Boltzmann equation in r2SCAN+rVV10 predicts that 2H-GaAs (temperature: 300) has a mean lattice thermal conductivity in r2SCAN with dispersion forces at 300 K of 38.9 W/(m K), a lattice thermal conductivity in its worst direction at 300 K by the Boltzmann equation in r2SCAN of 37.81 W/(m K), a ratio of the best direction's lattice thermal conductivity to the worst's at 300 K by the Boltzmann equation in r2SCAN of 1.04, a mean width of the phonons, as a share of their frequency, at 300 K by the Boltzmann equation in r2SCAN of 0.52 % and a share of the lattice thermal conductivity that is tunnelling between modes at 300 K by the Boltzmann equation in r2SCAN of 0.12 %. Measurements on GaAs (F-43m) find a thermal conductivity of 45 W/(m K) (300 K).